Calculated properties

Task: estimate the DFT (r2SCAN) result for BaSr2In (space group Immm).
Answer: formation energy -0.27 eV atom⁻¹

Q: What does hybrid DFT (HSE06) give for Dy2O2Te (space group I4/mmm)?
A: The intrinsic Seebeck coefficient at 900 K is 546 μV K⁻¹.

Q: What does r2SCAN+rVV10 with HSE06 band edges give for Cd-site In (In_Cd) in Cd4ZnTe5 (space group R3m) (3a (0, 0, 0.2))?
A: The (+/0) level relative to the valence band maximum is 1.56 eV and the (+/0) level's depth below the conduction band minimum is 0.01 eV.

Task: estimate the DFT (PBEsol) result for wolframite-type MgWO4 (space group P2/c) (+1% biaxial strain in the (001) plane) (remark: without LO-TO splitting).
Answer: ω_max(Γ) 893 cm⁻¹
As measured, unstrained MgWO4 (P2/c) has a highest zone-centre phonon of 917 cm⁻¹ (Raman spectroscopy).

Q: What does vdW-DF-C09 give for La4Ga3Sn (space group Pmm2) (remark: doubtful: it includes the strain energy of another functional's geometry)?
A: The formation energy is -0.64 eV atom⁻¹.

Q: What does DFT (PBEsol) give for SrNiRuGe2 (space group I-4m2) (+3% biaxial strain in the (001) plane, other dimensions held)?
A: The wavenumber of the lowest-lying optical phonon at the Brillouin zone centre (negative if imaginary) is 116.3 cm⁻¹.

Task: estimate the DFT (r2SCAN) result for Ba2Pd6GeB (space group R-3m).
Answer: absolute value of the nuclear quadrupole coupling constant of palladium 110 MHz, highest NQR transition frequency for Pd 32.5 MHz, EFG Vzz (Ge) -11.9 ×10²¹ V/m², EFG asymmetry parameter η at the Ge site 0.00, absolute value of the nuclear quadrupole coupling constant of germanium 56.6 MHz and highest NQR transition frequency for Ge 9.43 MHz

Task: estimate the DFT (r2SCAN) result for Nb5W3 (space group P4/mmm).
Answer: resistivity–mean free path product along the worst axis 10.8 ×10⁻¹⁶ Ω m²

Task: estimate the r2SCAN+rVV10 result for (C2H5N4)(NO3) (space group Cc).
Answer: compression modulus 19 GPa

Q: What does hybrid DFT (HSE06) give for S-site N (N_S) in Mg3HgS4 (space group Pmn21) (Wyckoff 4b, (x, y, z) = (0.24, 0.34, 0.13))?
A: The (3+/2+) level relative to the valence band maximum is 0.36 eV, the (3+/2+) level's depth below the conduction band minimum is 2.86 eV, the (2+/+) level relative to the valence band maximum is 0.52 eV, the (2+/+) level's depth below the conduction band minimum is 2.70 eV, the (+/-) level relative to the valence band maximum is 1.25 eV and the (+/-) level's depth below the conduction band minimum is 1.97 eV.

Task: estimate the DFT (r2SCAN) result for ε-Ti2N (space group P42/mnm).
Answer: D(E) averaged from about 0.4 eV below to about 0.4 eV above EF 0.468 states/eV per atom

Task: estimate the DFT (r2SCAN) result for the (110) surface of Cu3PO4 (space group I-42m) (ending in half a plane of Cu over O).
Answer: outward shift δz of outer Cu atoms with respect to mid-slab -0.55 Å

Task: estimate the DFT (r2SCAN) result for BeSc2TiO6 (space group Pnma).
Answer: ρ 3.84 g cm⁻³ and cohesive energy (E_coh) 6.85 eV atom⁻¹

Task: estimate the r2SCAN+U shifted to the HSE06 gap result for Ca2LuWO6 (space group C2/m).
Answer: long-wavelength index of refraction 2.14, high-frequency dielectric constant 4.56, real refractive index (589 nm) 2.22, birefringence Δn at long wavelengths 0.045, birefringence at 589 nm 0.057 and E_onset (direct absorption, α = 1/μm) 2.87 eV

Q: What does hybrid DFT (HSE06) give for Br on Se's site in BiIrSe (space group P213) (remark: further charges may be stable)?
A: The (+/0) level relative to the valence band maximum is 1.18 eV and the (+/0) level's depth below the conduction band minimum is 0.00 eV.

Task: estimate the PET-OMAD-S (machine-learned potential) result for a neutral Sc vacancy (V_Sc) in ScTaC2 (space group Pmmn) (32-atom supercell, referenced to the pure elements).
Answer: formation enthalpy 7.52 eV

Q: What does DFT (r2SCAN) give for Ta6CN (space group P-31c)?
A: The calculated energy gap is 0.00 eV.

Task: estimate the r2SCAN+U+rVV10 result for RaFe2I8 (space group P-1).
Answer: mean atoms-in-molecules (AIM) basin volume for Ra 33.8 Å3, mean atoms-in-molecules (AIM) basin volume for Fe 14.0 Å3 and mean atoms-in-molecules (AIM) basin volume for I 51.1 Å3

Task: estimate the HISS result for Ti4ZnInO2 (space group P-6m2) (biaxially strained by +1.2% in the (10-10) plane).
Answer: average volume per atom 13.5 Å³ per atom

Task: estimate the r2SCAN+rVV10 result for TlAuBr3 (space group Cmc21).
Answer: thallium 6s occupation number per atom 2.0, centre of gravity of the occupied Tl 6s states with respect to the Fermi energy -4.35 eV, thallium 6p occupation number per atom 0.8, gold 5d occupation number per atom 9.4, centre of gravity of the occupied Au 5d states with respect to the Fermi energy -3.87 eV and bromine 4p occupation number per atom 5.3

Task: estimate the r2SCAN+rVV10 result for KLaNb6Cl18 (space group R3).
Answer: EFG Vzz (K) 0.43 ×10²¹ V/m², EFG asymmetry parameter η at the K site 0.00, absolute value of the nuclear quadrupole coupling constant of potassium 0.622 MHz, highest NQR transition frequency for K 0.311 MHz, EFG Vzz (La) -0.63 ×10²¹ V/m² and EFG asymmetry parameter η at the La site 0.00

Task: estimate the r2SCAN+U+rVV10 result for CoMn2O6 (space group C2/m).
Answer: shear modulus of elasticity 47.6 GPa, Young's modulus E 118 GPa, ν 0.24, ρ 4.75 g cm⁻³, bulk modulus −V(∂P/∂V) 41.8 GPa and universal anisotropy index A^U 15

Task: estimate the DFT (r2SCAN) result for BaSrPdAu (space group Amm2) (remark: metallic, and in good metals electrons carry most of the heat).
Answer: Pugh's ratio B/G 2.12, longitudinal wave velocity 2.92 km s⁻¹, transverse speed of sound 1.57 km s⁻¹, mean sound speed 1.76 km s⁻¹, Debye temperature θD 168 K and κL,min 0.35 W/mK

Task: estimate the DFT (r2SCAN) result for CdHgZnSe3 (space group P3m1).
Answer: wavenumber of the lowest-lying optical phonon at the Brillouin zone centre (negative if imaginary) 22.19 cm⁻¹, average κL at room temperature 1.350 W/mK, κ_lat ⊥ c at room temperature 1.501 W/mK, c-axis phonon thermal conductivity κph at room temperature 1.046 W/mK and average lattice thermal conductivity of the isotopically pure crystal at room temperature 1.361 W/mK

Q: What does DFT (PBEsol) give for Mg6SiO8 (space group Fm-3m)?
A: The elastic constant C44 is 125.6 GPa, the Poisson's ratio (Voigt–Reuss–Hill average) is 0.200, the longitudinal sound speed in the polycrystalline material is 9.282 km s⁻¹, the transverse sound velocity vt of the polycrystalline aggregate is 5.683 km s⁻¹ and the Debye temperature derived from elastic moduli is 878.1 K.

Task: estimate the DFT (r2SCAN) result for SrWO2N (space group P1).
Answer: mean atoms-in-molecules (AIM) basin volume for Sr 15.7 Å3, mean atoms-in-molecules (AIM) basin volume for W 9.8 Å3, mean atoms-in-molecules (AIM) basin volume for O 12.3 Å3 and mean atoms-in-molecules (AIM) basin volume for N 12.9 Å3

Q: What does DFT (PBEsol) give for AuAsO4 (space group C2/c) (remark: doubtful: it relaxed to a cell whose proportions differ from the given one's by over 8%)?
A: The wavenumber of the lowest-lying optical phonon at the Brillouin zone centre (negative if imaginary) is 79.05 cm⁻¹, the average κL at room temperature is 8.302 W/mK and the average lattice thermal conductivity of the isotopically pure crystal at room temperature is 8.305 W/mK.

Q: What does DFT (PBEsol) give for Nb5WC3 (space group P3m1)?
A: The wavenumber of the lowest-lying optical phonon at the Brillouin zone centre (negative if imaginary) is 62.84 cm⁻¹, the phonon-limited basal-plane resistivity at room temperature is 24.42 μΩ-cm, the c-axis resistivity due to electron-phonon scattering at room temperature is 23.06 μΩ-cm, the electron-phonon mass enhancement parameter λ is 0.267 and the average distance an electron travels between collisions at room temperature is 9.715 nm.

Task: estimate the DFT (r2SCAN) result for Gd5Lu3O12 (space group R-3) (remark: the magnetic order is undecided).
Answer: maximum local magnetic moment 6.85 Bohr magnetons, saturation magnetic polarisation Js 0.27 T and lowest energy among non-FM spin configurations, referenced to FM -3 meV per magnetic atom

Q: What does r2SCAN with HSE06 band edges give for F on O's site in TiSn9O20 (space group C2/m) (site 4i at 0.06 0 0.25) (remark: further charges may be stable)?
A: The (+/0) level relative to the valence band maximum is 2.78 eV and the (+/0) level's depth below the conduction band minimum is 0.49 eV.

Task: estimate the r2SCAN+rVV10 result for C11H14O3 (space group P1).
Answer: electron effective mass 1.90 m_0

Task: estimate the hybrid DFT (HSE06) result for C4H9B5La2O15 (space group Cc).
Answer: calculated energy gap 6.57 eV